Computed values

In the lab, LiCoO2 (R-3m) at ambient pressure shows a volume of 8.06 Å³/atom (diffraction). According to WC, layered LiCoO₂ (at 1.5 GPa) has a volume of 8 Å³ per atom. According to DFT (PBE), Ba1 Be2 P2 in I4/mmm has a volume of 18 Å³ per atom. Experimentally, GaP (F-43m) has a volume of 20.24 Å³/atom (diffraction). At the DFT (r2SCAN) level, 3C-GaP shows a volume of 20 Å³ per atom. As measured, B1 Se3 Tl3 (P21/m) has a volume of 27.18 Å³/atom (diffraction). At the r²SCAN+rVV10 level, B1 Se3 Tl3 in P2₁/m shows a volume of 27 Å³ per atom. At the DFT (r2SCAN) level, CsYF4 in Cmcm shows a volume of 22 Å³ per atom. As measured, unstrained Ni3CdN (Pm-3m) has a volume of 11.40 Å³/atom (diffraction). At the DFT (PBE) level, antiperovskite Ni₃CdN (+3% biaxial strain in the (001) plane) shows a volume of 12 Å³ per atom. According to r²SCAN+rVV10, F1 O1 Tl1 in Cmcm has a volume of 16 Å³ per atom. According to DFT (r2SCAN), S1 Se1 Ta1 in P2₁/m has a volume of 22 Å³ per atom. At the DFT (r2SCAN) level, ScNb4B6 in Cmmm shows a volume of 11 Å³ per atom. According to r²SCAN+rVV10, Cl6 K2 Pb1 in Fm3̄m has a volume of 28 Å³ per atom. According to DFT (PBE), Nb1 Ru2 Ti1 in P4/mmm has a volume of 15 Å³ per atom. According to DFT (r2SCAN), Li1 O2 Tl1 in Fd3̄m has a volume of 12 Å³ per atom. According to PET-OMat-S (machine-learned potential), cubic Laves phase LaAl₂ has a volume of 23 Å³ per atom. At the DFT (PBE) level, Cs2 O2 S1 Sn1 in Cmcm shows a volume of 26 Å³ per atom. Experiment gives Al (Fm-3m) a volume of 16.60 Å³/atom (diffraction). According to DFT (PBEsol), Al in R3̄m has a volume of 23 Å³ per atom. According to DFT (r2SCAN), Ca1 F6 Zr1 in P2₁/m has a volume of 12 Å³ per atom.